{"compound": "SrNi2Ga2", "space_group": "I4/mmm", "method": "SevenNet-0 (machine-learned potential)", "formation energy [eV per atom]": -0.41}
{"compound": "Mg₂RuSn", "space_group": "P6₃/mmc, hexagonal", "method": "DFT (r2SCAN)", "formation energy [eV per atom]": -0.18}
{"compound": "Cu3GaS4", "space_group": "I-42m", "method": "DFT (LDA)", "formation energy [eV per atom]": -0.52}
{"compound": "ScPtPdZn", "space_group": "I-4m2", "method": "WC", "remark": "doubtful: it includes the strain energy of another functional's geometry", "formation energy [eV per atom]": -0.91}
{"compound": "perovskite-type rubidium niobate", "space_group": "Amm2, orthorhombic", "method": "DFT (r2SCAN)", "formation energy [eV per atom]": -2.70}
{"compound": "6H-Ba₃ZnSb₂O₉", "method": "revPBE+D3", "formation energy [eV per atom]": -2.08}
{"compound": "MgSc2O4", "space_group": "Imma", "method": "r2SCAN+rVV10", "formation energy [eV per atom]": -3.58}
{"compound": "hexagonal Bi₂Ge₂Te₅", "space_group": "P-3m1, trigonal", "expt.": "formation enthalpy = -210 kJ/mol (powder, 298 K, EMF of concentration cells)", "method": "r2SCAN+rVV10", "formation energy [eV per atom]": -0.15}
{"compound": "SrCa₂Au₃", "space_group": "P4/mmm, tetragonal", "method": "r2SCAN+SOC", "formation energy [eV per atom]": -0.80}
{"compound": "LiAlH₂", "space_group": "Cmcm, orthorhombic", "method": "DFT (r2SCAN)", "formation energy [eV per atom]": -0.11}
{"compound": "Ta₅Mo₄", "space_group": "I4/mmm, tetragonal", "method": "DFT (r2SCAN)", "formation energy [eV per atom]": -0.17}
{"compound": "TlGeSbBr₆", "space_group": "P312, trigonal", "method": "rSCAN", "formation energy [eV per atom]": -0.82}
{"compound": "La₃Y₂LuO₉", "space_group": "P3m1, trigonal", "method": "DFT (r2SCAN)", "formation energy [eV per atom]": -3.76}
{"compound": "AuGeSiP3", "space_group": "Cm", "method": "PET-OMAD-S (machine-learned potential)", "formation energy [eV per atom]": -0.11}
{"compound": "SrCuMn2O5", "space_group": "P1", "method": "r2SCAN+U", "formation energy [eV per atom]": -2.02}
{"compound": "GaAl₂BN₄", "space_group": "I-4, tetragonal", "method": "DFT (LDA)", "formation energy [eV per atom]": -1.24}
{"compound": "SrFeZnGa₂", "space_group": "P4/mmm, tetragonal", "method": "DFT (r2SCAN)", "formation energy [eV per atom]": -0.25}
{"compound": "Mg₃Cd₂ZnSe₆", "space_group": "P-4m2, tetragonal", "method": "DFT-PBEsol", "formation energy [eV per atom]": -0.90}
{"compound": "LiVS2", "space_group": "C2/m", "method": "DFT-PBEsol", "formation energy [eV per atom]": -1.18}
{"compound": "Rh₂ZrGa", "space_group": "I4/mmm, tetragonal", "method": "DFT (r2SCAN)", "formation energy [eV per atom]": -0.94}
{"compound": "TaNb₂MoP₄", "space_group": "P3m1, trigonal", "method": "PET-OMAD-S (machine-learned potential)", "formation energy [eV per atom]": -0.98}
{"compound": "Ca₉Ge₃N₂", "space_group": "P-3m1, trigonal", "method": "DFT (r2SCAN)", "formation energy [eV per atom]": -0.81}
{"compound": "Sc₆MnNi", "space_group": "Amm2, orthorhombic", "method": "DFT (r2SCAN)", "formation energy [eV per atom]": -0.13}
{"compound": "TiCoPdGa", "space_group": "F-43m, cubic", "method": "DFT (r2SCAN)", "formation energy [eV per atom]": -0.56}